First-principles data

PBE predicts that trirutile-type NiTa2O6 (opposite spins on successive (001) layers) has a largest atomic spin magnetic moment of 1.533 μ_B. Experiment gives NiTa2O6 (P42/mnm) an ordered moment of 1.93 μB (for Ni, at 2 K, by neutron diffraction, on a powder).